First-principles data

[r2SCAN meta-GGA] PbIr2S4 (Fd-3m), no spin: volume = 21.2 Å^3/atom
[optB86b-vdW] ZnNaSb (P4/nmm), at 2 GPa: volume = 23.0 Å^3/atom; vs measured: ZnNaSb (P4/nmm) at ambient pressure: volume = 24.61 Å³/atom (diffraction)
[r2SCAN+U] Cr2CsF5 (Cmmm): volume = 15.6 Å^3/atom
[r2SCAN meta-GGA] Li3NaSiO4 (I41/a): volume = 10.1 Å^3/atom; vs measured: volume = 10.20 Å³/atom (293 K, diffraction)
[optB86b-vdW] InAlP2Se8 (P222): volume = 29.4 Å^3/atom
[r2SCAN meta-GGA] TiZrC2 (I41/amd): volume = 11.7 Å^3/atom
[DFT-LDA] zincblende AlP: volume = 20.2 Å^3/atom
[r2SCAN meta-GGA] Pt2PdBa2 (Cmce): volume = 25.2 Å^3/atom
[r2SCAN meta-GGA] AlBa2KTe4 (I-42m): volume = 36.8 Å^3/atom
[r2SCAN meta-GGA] Ni6GdLa2 (I41/amd): volume = 15.9 Å^3/atom
[DFT (PBEsol)] RuSi3O8 (Immm) (remark: not the ground state): volume = 8.5 Å^3/atom
[DFT (PBEsol)] TiMo (Pm-3m): volume = 15.3 Å^3/atom